crystal  space group  method  bulk modulus B0 [GPa]  measured
Ag2CdSnS2Se2  Fmm2  SevenNet-l3i5 (machine-learned potential)  46  -
Tc3Cu2Sr3O10  #2  r2SCAN+U  163  -
B20 CoSi  #198  DFT (PBEsol)  242  bulk modulus = 207 GPa
ZnFeSc2C  #123  r2SCAN meta-GGA  113  -
PdGeTeO6  P-31c  r2SCAN meta-GGA  151  -
Na3CaFe2P3O12  #12  r2SCAN+U  93  -
Ga3CuNi4  #123  r2SCAN meta-GGA  181  -
Cd3ZnBe4Se8  #1  MACE-MPA-0 (machine-learned potential)  59  -
SnMgCs2  #63  r2SCAN meta-GGA  12  -
PtBa2H4  #139  BLYP+D3(BJ)-ATM  38  -
SrMgAu2In2  P-3m1  DFT (PBEsol)  59  -
Sc2IrCu  Fm-3m  DFT (PBEsol)  138  -
PbLa8Ge5  #82  r2SCAN meta-GGA  50  -
SnSb4Te7  #164  rVV10  37  -
Cu2BaO2  #141  r2SCAN+U  76  -
InTi2C MAX phase  -  revTPSS  140  bulk modulus = 148 GPa (211 MAX phase, hexagonal, powder, 300 K, high-pressure synchrotron XRD in DAC)
U2Cs2O7  #12  r2SCAN meta-GGA  54  -
cuspidine-type Ga2Nd4O9  -  r2SCAN meta-GGA  124  -
NiCoHf4As2  #6  r2SCAN meta-GGA  156  -
Th2NSbO  #156  DFT (PBEsol)  123  -
In2MgSe2I2  #166  r2SCAN+rVV10  23  -
Mo2Ni  I4/mcm  EAM (force field)  248  -
Sc4CuN3  #194  r2SCAN meta-GGA  148  -
Mg3Ge6P8  #212  r2SCAN meta-GGA  52  -
PdScY2  #123  r2SCAN meta-GGA  62  -
Sn3O2I2  Pnma  r2SCAN+rVV10  23  -
CuNi2Co  #166  r2SCAN meta-GGA  205  -
SnZn2S4  #121  r2SCAN meta-GGA  42  -
Pd3Ta2  #47  r2SCAN meta-GGA  215  -
CuP2O6  #15  r2SCAN meta-GGA  57  -
CrMo2W  #123  PET-OMAD-S (machine-learned potential)  267  -
Ba2CoN2  I4/mmm  r2SCAN meta-GGA  62  -